Simulation summary

Task: estimate the r²SCAN result for In2AlAsSb2 (space group P3m1).
Answer: V/N 30.9 Å³/atom

Task: estimate the r2SCAN + SOC result for FeNi2 (space group Pnma).
Answer: spin-only saturation magnetization μ₀M_s 1.58 T
In the lab, FeNi2 (alloy, Fm-3m) shows a saturation moment per atom of 1.444 μB (2 K, SQUID).

Q: What does r2SCAN shifted to the HSE06 gap give for strontium tantalum oxide (Sr5Ta4O15) (space group P-3m1)?
A: The long-wavelength refractive index is 2.02, the optical permittivity ε_opt is 4.09, the index of refraction at 589 nm is 2.06, the optical anisotropy Δn in the long-wavelength limit is 0.073, the birefringence at 589 nm is 0.079 and the Abbe coefficient is 34.

Q: What does r2SCAN+rVV10 give for thallium indium neptunium sulfide (Tl2InNpS4) (space group P2/m)?
A: The magnetization M is 0.00 μB/atom.

Task: estimate the PET-MAD-S 1.6 (machine-learned potential) result for LaO6SbZr (space group P312).
Answer: G_VRH 55.50 GPa, aggregate Young's modulus Y (VRH) 145.9 GPa, c11 256.9 GPa, c12 129.0 GPa, c13 88.26 GPa and c33 138.0 GPa

Q: What does PBEsol give for niobium replacing silicon (NbSi) in C40 moly disilicide (substitution level 1/18)?
A: The substitution energy E_sub is 2.43 eV.

Q: What does r2SCAN+rVV10 with HSE06 band edges give for lithium replacing magnesium (LiMg) in alpha-trimagnesium dibismuthide (1a site (0, 0, 0), most favorable growth conditions for the defect)?
A: The ΔHf (EF = E_VBM + Eg/2) is 0.05 eV.

Task: estimate the PBE result for the Pd-Pb compound PdPb2 (space group I4/mcm).
Answer: length of lattice vector a 7.028 angstrom and c 5.920 angstrom
As measured, PdPb2 (I4/mcm) has a = 6.849, c = 5.833 Å (CuAl2 type, X-ray diffraction).

Q: What does r²SCAN give for AcON (space group C2/m)?
A: The calculated smallest direct gap is 1.00 eV and the calculated band gap with SOC is 0.97 eV.

Q: What does r2SCAN+rVV10 with HSE06 band edges give for the tetragonal ZnGeAs2(100)/tetragonal Ga2AsP(001) [zincblende (100)] heterointerface, coincidence cell 3 (remark: not checked against measurements)?
A: The valence band offset of ZnGeAs2 with respect to Ga2AsP is 0.31 eV and the conduction band offset of ZnGeAs2 with respect to Ga2AsP is -0.42 eV.

Q: What does r2SCAN+rVV10 give for MnP2S6 (space group C2) (300 K)?
A: The κL is 10 W/mK, the phonon thermal conductivity of the isotopically pure crystal is 10 W/mK, the phonon thermal conductivity for a grain size of 100 nm is 5.6 W/mK, the lattice component of thermal diffusivity is 6.0 mm²/s, the CV per unit volume is 1.67 MJ/(m³ K) and the anharmonic phonon line width in % of frequency (heat-capacity-weighted average) is 0.71.

Task: estimate the r²SCAN result for La2Sn2O7 (space group Fd-3m) (-3% uniaxial strain along [001], other dimensions held).
Answer: average electron effective mass 0.37 m_0

Task: estimate the HSE06 result for dipotassium pentaselenide (K2Se5) (space group C2/m).
Answer: calculated smallest valence-to-conduction band gap at the same k-point 1.918 eV and harmonic average of the effective mass of holes over crystal directions 0.503 m_0

Q: What does r²SCAN give for the (10-10) surface of Fe5Si3 (space group P63/mcm)?
A: The surface energy γ is 2.21 J/m2.

Task: estimate the AMSET without the carriers' screening of phonons (r2SCAN's bands fitted to HSE06's, with spin-orbit coupling) result for lutetium silver selenide (LuAgSe2) (space group P2_12_12_1).
Answer: AMSET hole drift mobility at T = 600 K 10 cm² V⁻¹ s⁻¹, p-type PF_max (AMSET, 600 K) 3.0 μW/(cm K²), thermoelectric power from AMSET for 10¹⁹ holes/cm³ at 600 K 319 μV K⁻¹, peak p-type ZT at 600 K with an assumed lattice thermal conductivity 0.15, second-best-axis μp at 600 K computed with AMSET 9 cm² V⁻¹ s⁻¹ and Fröhlich scattering rate for holes in the pristine material at 600 K 252.0 per ps

Task: estimate the r2SCAN0 result for M-diniobium pentoxide.
Answer: calculated Eg 3.85 eV
When Nb2O5 (Pbam) is measured, the band gap is 3.35 eV (powder, diffuse reflectance).

Q: What does r2SCAN+rVV10 give for non-crystalline lanthanum titanium zirconium silicon oxide (La0.6Ti0.25Zr0.1Si0.05O1.7) (remark: a learned potential made the glass)?
A: The harmonic lattice specific heat CV at 100 K is 0.185 J/g·K, the harmonic lattice specific heat CV at 150 K is 0.268 J/g·K, the harmonic lattice specific heat CV at 200 K is 0.328 J/g·K, the harmonic lattice specific heat CV at 250 K is 0.371 J/g·K, the harmonic lattice specific heat CV at 300 K is 0.401 J/g·K and the harmonic lattice specific heat CV at 400 K is 0.439 J/g·K.

Q: What does r²SCAN give for cerium cobalt silicide (CeCoSi2) (space group Cmcm)?
A: The elastic stiffness constant C44 is 92.3 GPa, the elastic stiffness constant C55 is 53.5 GPa and the elastic stiffness constant C66 is 82.6 GPa.

Q: What does r²SCAN give for SrZn2Sn2 (space group I4/mmm)?
A: The Fermi-level density of states is 0.22 per eV per atom.

Task: estimate the r²SCAN result for Gd-155 Moessbauer spectrometry of gadolinium scandium silicide (GdScSi) (space group I4/mmm).
Answer: isomer shift δ at the Gd site referred to a source embedded in SmPd3 0.43 mm/s, Gd quadrupole coupling constant -1.91 mm/s, electric field gradient Vzz at Gd -4.34 ×10²¹ V/m² and asymmetry parameter η of the Gd EFG tensor 0.00

Task: estimate the r2SCAN+U result for potassium sodium chromium oxide (K2NaCrO4) (space group I-4).
Answer: electric field gradient Vzz at Na 2.08 ×10²¹ V/m², asymmetry parameter η of the Na EFG tensor 0.00, magnitude of the Na quadrupole coupling constant 5.23 MHz, highest NQR transition frequency for Na 2.61 MHz, electric field gradient Vzz at Cr -7.70 ×10²¹ V/m² and asymmetry parameter η of the Cr EFG tensor 0.00

Q: What does HSE06 give for CrAu3 (space group Pm-3m) (+1% biaxial strain in the (001) plane)?
A: The magnetization M is 1.19 μB/atom.

Task: estimate the r²SCAN result for the (010) face of strontium tin oxide (SrSn2O3) (space group Pnma).
Answer: surface energy γ 0.36 J/m2

Q: What does r2SCAN+rVV10 with HSE06 band edges give for a bromine-site vacancy (VBr) in C21H14BrClN2 (space group P-1) (at the chemical potentials of the host's decomposition phases) (remark: further charges may be stable)?
A: The ΔEf(q = 0) with the Fermi energy at the VBM is 1.17 eV and the ΔEf(q = -1) with the Fermi energy at the VBM is 4.34 eV.

Q: What does AM05 give for dinickel orthosilicate (Ni2SiO4) (space group Fd-3m)?
A: The calculated smallest direct gap is 0.96 eV.

Q: What does PBEsol give for Ge2S2TeZn (space group P3m1)?
A: The lowest optical phonon frequency at Γ (imaginary shown as negative) is 43.53 1/cm.

Q: What does r²SCAN give for CaCu5-type Ni5Th?
A: The elastic stiffness constant C11 is 262 GPa, the elastic stiffness constant C12 is 141 GPa, the elastic stiffness constant C13 is 111 GPa, the elastic stiffness constant C33 is 307 GPa and the elastic stiffness constant C44 is 72.0 GPa.

Q: What does r²SCAN give for dysprosium ruthenium silicide (DyRuSi) (space group Pnma)?
A: The Fermi-level density of states is 0.75 per eV per atom.

Q: What does r2SCAN+U+rVV10 give for MnO4Sb (space group Cmmm)?
A: The absolute local spin moment on Mn including SOC is 3.36 Bohr magnetons.

Task: estimate the HSE06 result for the (101) face of sodium rhenate(VII) (NaReO4) (space group I4_1/a) (O termination above O, Re and O, from the bulk band edges).
Answer: surface ionization potential (IP) 10.14 eV

Task: estimate the HSE06 result for the V-Cr-W compound VCrW (space group I4mm).
Answer: lowest optical phonon frequency at Γ (imaginary shown as negative) 214.9 1/cm

Q: What does Boltzmann equation in PET-MAD, on a structure that the potential relaxed and DFT didn't give for GePS (space group Pnma) (temperature: 300)?
A: The MLIP-BTE ⟨κ_lat⟩ at 300 K is 11.75 W/mK, the phonon thermal conductivity in the direction of highest conductivity at 300 K from Boltzmann transport calculations with an ML potential is 26.09 W/mK, the lattice contribution to the thermal conductivity at 300 K, minimized over direction (Boltzmann equation, ML interatomic potential) is 2.88 W/mK, the highest-to-lowest directional ratio of lattice thermal conductivity κl at 300 K obtained by solving the BTE with a machine learning potential (MLP) is 9.05, the isotopically pure mean κL at 300 K (MLIP, BTE) is 12.57 W/mK and the MLIP-BTE average phonon linewidth normalized by frequency at 300 K is 0.58 %.